Simulation summary

Crystal	Space group	Case	Functional	Remark	Result	lab value
KCr(SO4)2	P-3	-	r2SCAN+U	-	distance to the convex hull 0.0 meV atom⁻¹; calculated density 2.97 g/cm3	-
ordered In0.25Al0.75P0.5Sb0.5	Cm	(001)-plane biaxial strain: +1%	HSE06 hybrid DFT	without LO-TO splitting	highest phonon wavenumber at q = 0 (without LO–TO splitting) 421 cm-1	-
SrLaCuSe3	P21/m	-	r2SCAN+rVV10	-	energy spacing of the two uppermost valence bands 0.12 eV	-
Al2Se2Te	I41md	uniaxial strain ∥ [100]: -4.5%	DFT (PBEsol)	-	wavenumber of the lowest-lying optical phonon at the Brillouin zone centre (negative if imaginary) 46.65 cm-1; average electronic part of the relative permittivity 6.488; polarization-averaged long-wavelength refractive index 2.547	-
Sr2Au4AlGe3	P-4m2	-	r2SCAN meta-GGA	-	ε_1 at 633 nm -3.5; imaginary relative permittivity (2nk) at 633 nm 13	-
Ge–Te–Se glass (36 at.% Ge, 42 at.% Te and 22 at.% Se)	-	-	r2SCAN+rVV10	a learned potential made the glass; this method failed its lab check; its conductivities tend to be low	Allen–Feldman thermal conductivity κ_AF at T = 100 K 0.126 W/m·K; Allen–Feldman thermal conductivity κ_AF at T = 150 K 0.131 W/m·K; Allen–Feldman thermal conductivity κ_AF at T = 200 K 0.133 W/m·K; Allen–Feldman thermal conductivity κ_AF at T = 250 K 0.135 W/m·K; Allen–Feldman thermal conductivity κ_AF at T = 400 K 0.136 W/m·K; Allen–Feldman thermal conductivity κ_AF at T = 500 K 0.136 W/m·K	-
P	R-3m	started as C2/m	HSE12s	-	computed band-gap energy 0.00 eV	P (black phosphorus (orthorhombic), Cmce): band gap = 0.33 eV (4.4 K, scanning tunneling spectroscopy)
m-LaNbO4	-	La on the Nb site (LaNb)	r2SCAN with HSE06 band edges	further charges may be stable	PL FWHM (300 K, electron capture, initial charge -1) 0.77 eV	-
Sr2BiGaO5	Cmc21	-	r2SCAN shifted to the HSE06 gap	-	a-axis refractive index at 589 nm 2.18; n (E ∥ b, λ = 589 nm) 2.14; c-axis refractive index at 589 nm 2.11	-
As	Cmce	-	r2SCAN+rVV10	-	ε_1 at 633 nm 18; imaginary relative permittivity (2nk) at 633 nm 6.8	-
SrCd(SeO3)2	P21/c	-	r2SCAN meta-GGA	-	pressure coefficient of the band gap dE_g/dP -23.9 meV/GPa; computed change in band gap per unit volumetric strain 0.80 eV; computed slope of the minimum direct gap vs. ln(V/V_0) 0.42 eV; B 33.4 GPa	-
Sc4RhPd3	P4/mmm	-	r2SCAN meta-GGA	-	dimensionless electron–phonon coupling (EPC) strength λ 0.35; proportion of the total e-ph coupling strength λ carried by the three lowest-lying branches 31 %; critical temperature for superconductivity 0.00 K; anisotropic superconducting transition temperature 0.00 K; γ (with electron-phonon mass enhancement) 16 mJ/(K² mol of formula units); spin-summed density of states at the Fermi energy 0.61 per eV per atom	-
TaWSSe3	P-3m1	P = 2 GPa	r2SCAN+D3(BJ)	-	lattice constant a 3.317 angstrom; lattice constant c 25.01 angstrom; calculated density 8.833 g/cm3; mean distance to the closest neighbouring atom 2.511 angstrom; shortest W–neighbor distance in the first coordination shell 2.429 angstrom; longest W bond length in the first coordination shell 2.536 angstrom	-
Ruddlesden–Popper Sr3Ti2O7	I4/mmm	-	r2SCAN, of the electrons alone, at long wavelengths	-	birefringence 0.044; optical refractive index 2.214	-
TiP-type HfAs	-	-	r2SCAN meta-GGA	-	shortest Hf–As distance 2.65 angstrom	-
ordered Zr0.5Ti0.5Ge0.5Si1.5	C2	uniaxial strain ∥ [001]: +1.2%	DFT (PBEsol)	-	V/N 15.6 Å³ per atom	-
MnNiGa	I4mm	-	r2SCAN meta-GGA	-	formation energy from the elements -0.27 eV per atom	-
C2/m TaSb2(20-1) on R-3c LaAlO3(10-14)	-	-	r2SCAN+rVV10	this method failed a lab check: work of separation	W_sep 0.54 J m-2	-
LaPrCu2O2S2	P4mm	-	r2SCAN meta-GGA	-	m_h* (ab plane) 0.91 m_e; hole effective mass along c 5.3 m_e	-
ZrMo2O8	Pmn21	-	r2SCAN meta-GGA	-	Pugh's ductility index (B/G) 2.23; longitudinal elastic wave velocity (v_l) 5.22 km s⁻¹; shear sound velocity 2.77 km s⁻¹; Debye-averaged speed of sound 3.09 km s⁻¹; Debye temperature 350 K; κ_ph,min 0.87 W/m·K	-
CaCd2As2	P-3m1	n-type conduction	r2SCAN with spin–orbit coupling	The undoped crystal's own electrons and holes change the coefficient by 10 μV/K or more up to 10¹⁸ per cm³ at 900 K, and the second set's often at heavier doping and lower temperature too. Those values hang on the gap, and on giving electrons and holes the same relaxation time. r2SCAN usually makes a gap too narrow. HSE06 gives these bands a gap of 0.87 eV	Seebeck coefficient (1e+18 cm⁻³ doping, 300 K) -205 μV/K; Seebeck coefficient (1e+19 cm⁻³ doping, 300 K) -87 μV/K; Seebeck coefficient (1e+20 cm⁻³ doping, 300 K) -45 μV/K	-
TaN-ended tantalum nitride (10−11) (tungsten carbide structure)/copper(111) interface	-	-	r2SCAN+rVV10	-	W_sep 2.69 J m-2; work of adhesion (capped at twice the metal surface energy) 2.69 J m-2; equilibrium contact angle 63 °; interface spacing 2.07 angstrom	-
C21H14N2O	P21	-	r2SCAN+rVV10	-	computed band-gap energy 2.56 eV	-
tetradymite-type Bi2Te2Se	R-3m	-	rev-vdW-DF2	-	calculated density 7.59 g/cm3; energy relative to competing phases -10 meV atom⁻¹	density = 7.5 g/cm³ (kawazulite)
LaRu2Ga2C	P4/mmm	-	r2SCAN meta-GGA	-	electronic DOS at the Fermi energy 0.63 per eV per atom	-
YSc2MgC	P4/mmm	-	r2SCAN meta-GGA	-	volume-normalized absorption cross section of a small nanosphere in water (400–700 nm) 17 μm²/μm³; volume-normalized absorption cross section of a small nanosphere in water (700–1350 nm) 5.9 μm²/μm³	-
CrFe6Ge(1 0 0) surface	P4/mmm	CrFe3 termination above Fe3Ge	r2SCAN meta-GGA	-	electron work function 4.97 eV	-
LaAsO3	R3m	-	r2SCAN meta-GGA	doubtful	hole effective mass (harmonic mean over directions) 4.345 m_e	-
PdSe6Br2	P-1	-	r2SCAN+rVV10	-	rms vibrational amplitude of Pd in the a direction at 298 K 0.150 angstrom; root-mean-square displacement of palladium atoms along b at 298 K 0.126 angstrom; rms displacement of Pd along c at 298 K 0.126 angstrom; rms vibrational amplitude of Se in the a direction at 298 K 0.172 angstrom; root-mean-square displacement of selenium atoms along b at 298 K 0.138 angstrom; rms displacement of Se along c at 298 K 0.133 angstrom	-
TlSn2Br5	I4/mcm	holes	HSE06 with spin–orbit coupling	-	Seebeck coefficient (1e+18 cm⁻³ doping, 600 K) 733 μV/K; Seebeck coefficient (1e+19 cm⁻³ doping, 600 K) 534 μV/K; Seebeck coefficient (1e+20 cm⁻³ doping, 600 K) 336 μV/K; Seebeck coefficient (1e+21 cm⁻³ doping, 600 K) 144 μV/K	-
Ni2Ge	P4/nmm	-	r2SCAN meta-GGA	-	shortest Ni–Ge distance 2.30 angstrom	-
SrZn4Ge3	P4/mmm	neutral Zn interstitial, 32-atom cell, from the pure elements	PET-MAD-S 1.6 (machine-learned potential)	-	defect formation energy 1.36 eV	-